{"formula": "rutile TiO2", "sg": "P4_2/mnm, tetragonal", "case": "defect pair of an O vacancy and Al at the Ti position", "xc": "DFT-HSE06", "remark": "sensitive to the host's soft mode", "binding energy of the complex (Fermi level at the host's own trapped hole's level, positive if bound) [eV]": 0.11, "binding energy of the complex (Fermi energy at mid-gap, positive if bound) [eV]": 0.15, "binding energy of the complex (Fermi level at the host's own trapped electron's level, positive if bound) [eV]": -0.08, "binding energy of the complex (neutral defects, positive if bound) [eV]": 2.88}
{"formula": "titanium hydride (101) [I4/mmm] on an actinium(110) [Fm-3m] substrate", "xc": "r2SCAN+rVV10", "work of separation [J m-2]": 1.40, "shortest interatomic distance across the interface [Å]": 2.49, "contact potential difference [eV]": 1.39}
{"formula": "CuAu6Zn2", "sg": "P4_2/mnm, tetragonal", "xc": "DFT-r2SCAN", "Cu 3d PDOS at E_F (states/eV/Cu atom)": 0.11, "Au 5d PDOS at E_F (states/eV/Au atom)": 0.074, "Zn 3d PDOS at E_F (states/eV/Zn atom)": 0.006}
{"formula": "LiScO2", "sg": "I4_1/amd, tetragonal", "case": "Pr at the Li position", "xc": "r2SCAN with HSE06 band edges", "remark": "4f levels left out", "(1+/2+) thermodynamic transition level above the valence band edge [eV]": 4.49, "(1+/2+) thermodynamic transition level below the conduction band edge [eV]": 1.26, "(0/1+) thermodynamic transition level above the valence band edge [eV]": 4.86, "(0/1+) thermodynamic transition level below the conduction band edge [eV]": 0.90, "(1-/0) thermodynamic transition level above the valence band edge [eV]": 5.18, "(1-/0) thermodynamic transition level below the conduction band edge [eV]": 0.58}
{"formula": "Al4SnC4(21-30)", "sg": "P6_3mc, hexagonal", "xc": "DFT-r2SCAN", "specific surface energy [J m-2]": 1.80}
{"formula": "CuFeS2", "sg": "I-42d", "xc": "r2SCAN0", "theoretical electronic band gap [eV]": 2.64, "experiment": "band gap = 0.53 eV"}
{"formula": "MnFe8Pd2Ni", "sg": "Pmm2, orthorhombic", "xc": "DFT-PBEsol", "remark": "doubtful", "DOS within ~0.4 eV of E_F [states/eV per atom]": 1.121, "spin polarization near E_F [%]": -21.52, "maximum atom-resolved spin moment [μ_B]": 2.655}
{"formula": "Ba2CaSn2", "sg": "C2/m", "xc": "DFT-r2SCAN", "Ba 5d PDOS at E_F (states/eV/Ba atom)": 0.071, "Ca 3d PDOS at E_F (states/eV/Ca atom)": 0.046, "Sn 5s PDOS at E_F (states/eV/Sn atom)": 0.004, "Sn 5p PDOS at E_F (states/eV/Sn atom)": 0.083}
{"formula": "Ca2NiNb2O8", "sg": "C2/c, monoclinic", "xc": "r2SCAN+U", "electric field gradient V_zz at Ca [×10²¹ V/m²]": 4.33, "Ca quadrupolar asymmetry parameter η_Q": 0.72, "magnitude of e²qQ/h at the Ca site [MHz]": 4.27, "highest nuclear quadrupole resonance frequency of calcium [MHz]": 0.865, "electric field gradient V_zz at Ni [×10²¹ V/m²]": -2.16, "Ni quadrupolar asymmetry parameter η_Q": 0.06}
{"formula": "Sr2Pd3Ge", "sg": "R-3m, rhombohedral", "xc": "DFT-HSE06", "remark": "doubtful: it includes the strain energy of another functional's geometry", "formation energy [eV per atom]": -0.77}
{"formula": "CaHoCuSe2S", "sg": "Cmcm, orthorhombic", "xc": "DFT-r2SCAN", "VB1–VB2 splitting [eV]": 0.00}
{"formula": "Li7TaO6", "sg": "R3", "xc": "DFT-r2SCAN", "average Bader charge of Li [e]": 0.88, "average Bader charge of Ta [e]": 2.96, "average Bader charge of O [e]": -1.52}